BaSiF6 (R-3m): calculated and measured properties

Volume
- calculated, AFQMC on the volume (with the RPA's size correction): 13.01 Å³/atom
- calculated, vdW-DF2: 13.8 Å³/atom
- calculated, DFT-HSE06: 13.32 Å³/atom
- calculated, r²SCAN+U: 13.06 Å³/atom
- calculated, PBE0: 13.31 Å³/atom
- calculated, DFT-PBEsol: 12.91 Å³/atom
- calculated, r²SCAN+SOC: 13.05 Å³/atom
- calculated, DFT-PBE: 13.72 Å³/atom
- calculated, DFT (LDA): 12.33 Å³/atom
- calculated, DFT-r2SCAN: 13.05 Å³/atom
- calculated, HISS: 13.14 Å³/atom
- calculated, MS0: 13.18 Å³/atom
- calculated, TM: 12.82 Å³/atom
- calculated, optB88-vdW: 13.42 Å³/atom
- expt.: 13.08 Å³/atom (diffraction)

Lattice constant c
- calculated, DFT-r2SCAN: 6.979 Å
- calculated, DFT-HSE06: 7.018 Å
- expt.: 7.01 Å (TlSbF6 type)
- expt.: 7.02 Å (180 K)
- expt.: 7.015 Å (diffraction)
- expt.: 7.01 Å (298 K, X-ray powder diffraction)

Entropy at 300 K
- calculated, DFT-PBEsol: 183 J/(K mol BaSiF6)
- expt.: 39 cal/(mol K) (standard entropy, 298 K)